We ran DFT-r2SCAN on MnAsSiO [No. 51] (remark: not the ground state; doubtful: it relaxed to a cell whose proportions differ from the given one's by over 8%) and found that its energy of formation is -0.64 eV per atom.
We ran DFT-PBEsol on a neutral Zn-on-S antisite (next to 1 Cd, 2 Hg and 1 Zn) in CdHgZnS3 [Pmm2] (24-atom cell, from the pure elements) and found that its defect formation energy is 3.28 eV.
When Ac2MnCrO6 [No. 65] is calculated with DFT-HSE06, the calculated band gap is 1.20 eV.
We ran r²SCAN+rVV10 on melt-quenched amorphous 64.5HfO2–26.2TiO2–9.3Ta2O5 (mol%) (remark: a learned potential made the glass) and found that its harmonic heat capacity (500 K) is 0.377 J/(g K) and its harmonic heat capacity (600 K) is 0.390 J/(g K).
When Rb3PuBr7 [No. 8] is calculated with r²SCAN+rVV10, the electron density of states mass is 17 m_e, the effective density of conduction states at 300 K is 1.7e+21 per cm³, the distance to the next conduction band of its spin is 0.31 eV, the hole mass is 20 m_e, the hole density of states mass is 15 m_e and the effective density of valence states at 300 K is 1.4e+21 per cm³.
When Ba2AsF7 [No. 15] is calculated with DFT-r2SCAN, the energy above hull is 50 meV/atom, the cohesive energy is 4.68 eV/atom and the density is 4.76 g/cm³.
When Cu6Zn3Ge [No. 11] is calculated with DFT-r2SCAN, the plasma frequency is 6.25 eV, the rms Fermi velocity is 8.80 ×10⁵ m/s, the resistivity times mean free path is 11.8 ×10⁻¹⁶ Ω m², the lowest plasma frequency is 6.00 eV, the highest plasma frequency is 6.55 eV and the resistivity times mean free path along best axis is 11.0 ×10⁻¹⁶ Ω m².
We ran r²SCAN+rVV10 on Ca3ZrO5 [No. 12] and found that its density is 3.64 g/cm³, its energy above competing phases is 68 meV/atom and its cohesive energy is 6.41 eV/atom.
We ran r²SCAN+rVV10 on MnCrTe4 [No. 10] and found that its mean Bader charge (Mn) is 0.83 e, its mean Bader charge (Cr) is 0.95 e and its mean Bader charge (Te) is -0.45 e.
When CsScH2As2O8 [P-1] is calculated with DFT-r2SCAN, the electrons per atom (filled shells, As 4s) is 0.5, the band centre from the valence band top (filled shells, As 4s) is -8.31 eV, the electrons per atom (filled shells, As 4p) is 1.2, the band centre from the valence band top (filled shells, As 4p) is -4.40 eV, the electrons per atom (filled shells, O 2p) is 5.0 and the band centre from the valence band top (filled shells, O 2p) is -2.14 eV.
When RbBiClF3 [C2/m] is calculated with r²SCAN shifted to the HSE06 gap, the onset of direct absorption at 1 per μm is 5.72 eV, the calculated onset above band gap is 0.41 eV, the onset of direct absorption at 10 per μm is 5.82 eV, the direct absorption at 589 nm is 0.00 per μm and the efficiency of an ideal solar cell 0.5 μm thick by direct absorption is 0.0 %.
We ran DFT-HSE06 on EuCuOTe [No. 129] and found that its calculated band gap is 0.00 eV.
We ran DFT-HSE06 on a neutral Ag-on-Hf antisite defect in HfCo4Ag [No. 216] (24-atom cell, chemical potentials of the pure elements) (remark: doubtful: it includes the strain energy of another functional's geometry) and found that its defect formation energy is 1.06 eV.
As measured, CuGaO2 (R-3m) has a highest zone-centre phonon of 729 cm⁻¹ (rhombohedral delafossite, Raman spectroscopy). We ran revPBE on delafossite CuGaO2 (remark: without LO-TO splitting) and found that its top optical phonon is 660 cm⁻¹.
We ran DFT-HSE06 on an O vacancy in AgHfO(AsO4) [No. 15] (crystallographic site 4e, x/a = 0, y/b = 0.07, z/c = 0.25) (remark: further charges may be stable; The perfect crystal gains by a distortion that a defect or a carrier set off in another calculation, so it is probably unstable at 0 K, and these numbers are for the undistorted form) and found that its transition level above valence band (+2/+1) is 2.72 eV, its transition level below conduction band (+2/+1) is 0.99 eV, its transition level above valence band (+1/0) is 2.82 eV and its transition level below conduction band (+1/0) is 0.89 eV.
We ran DFT-r2SCAN on YAu8Zn2 [C2/m] and found that its energy of formation is -0.36 eV per atom.
We ran WC on Rb2AuH5 [No. 107] (biaxial ε_∥ = +1.2%, (001) plane) and found that its lowest optical phonon at the zone centre (negative if imaginary) is 60.53 cm⁻¹.
We ran DFT-r2SCAN on Sr2Pd6As5 [No. 139] and found that its electrons per atom (filled shells, Pd 4d) is 9.3, its band centre from the Fermi level (filled shells, Pd 4d) is -3.20 eV, its electrons per atom (filled shells, As 4s) is 1.7, its band centre from the Fermi level (filled shells, As 4s) is -11.65 eV, its electrons per atom (filled shells, As 4p) is 3.7 and its band centre from the Fermi level (filled shells, As 4p) is -4.00 eV.
When Ca3TeSe2 [No. 12] is calculated with DFT-r2SCAN, the density is 3.98 g/cm³, the energy above competing phases is 23 meV/atom and the cohesive energy is 4.43 eV/atom.
We ran DFT (LDA) on Ca2N2S [No. 15] (P = 4 GPa) and found that its volume is 15.3 Å³ per atom.
When a Rb2O(111)/Sb2Se3(100) junction is calculated with r²SCAN+rVV10, the work of separation is 0.320 J/m², the shortest distance across is 3.41 Å and the interface dipole is -2.61 eV.
We ran DFT-r2SCAN on perovskite GdGaO3 and found that its mean spins with what they induce (Gd) is 7 μB.
We ran DFT-HSE06 on Li3Fe2HP4O14 [P-1] and found that its sizes of the largest moments within atomic spheres (Fe) is 3.42 μB.
When BeMg3Te4 [No. 121] is calculated with DFT-r2SCAN, the static permittivity is 7.8.
We ran DFT-r2SCAN on TiPd2CuAu [P21/m] and found that its interband ε2 (3 eV) is 26 and its interband ε2 (5 eV) is 5.9.
When a neutral F vacancy in fluorite-type CaF2 (neutral charge state, unpaired electrons: 1) is calculated with DFT-HSE06 (remark: not checked against measurements), the formation energy (against half a free F2 molecule) is 6.85 eV.
When C10H12MnN2O8S2 [No. 14] is calculated with r²SCAN+rVV10, the mean Bader charge (N) is -1.35 e, the mean Bader charge (H) is 0.29 e, the mean Bader charge (Mn) is 1.59 e, the mean Bader charge (C) is 0.18 e, the mean Bader charge (O) is -1.38 e and the mean Bader charge (S) is 3.42 e.
When Zn2MoSiN4 [No. 7] is calculated with DFT-r2SCAN, the calculated band gap is 0.66 eV.
When Rb3CeBr6 [No. 14] is calculated with r²SCAN+U shifted to the HSE06 gap, the onset of direct absorption at 1 per μm is 6.31 eV, the calculated onset above band gap is 1.46 eV, the onset of direct absorption at 10 per μm is 7.25 eV, the direct absorption at 589 nm is 0.00 per μm and the efficiency of an ideal solar cell 0.5 μm thick by direct absorption is 0.0 %.
When Ag2SiSe3 [No. 9] is calculated with r²SCAN+rVV10, the electron mass (at 7° from c) is 0.18 m_e, the electron mass (along b) is 0.23 m_e and the electron mass (at 7° from the normal to the bc plane) is 0.30 m_e.
When Ti2Co3CuIn2 [No. 224] is calculated with DFT-r2SCAN, the density is 8.19 g/cm³, the energy above competing phases is 42 meV/atom, the cohesive energy is 4.25 eV/atom and the states at Fermi level is 0.47 per eV per atom.
When Sr2Pd4As3 [I-4m2] is calculated with DFT-r2SCAN, the bulk modulus is 92 GPa.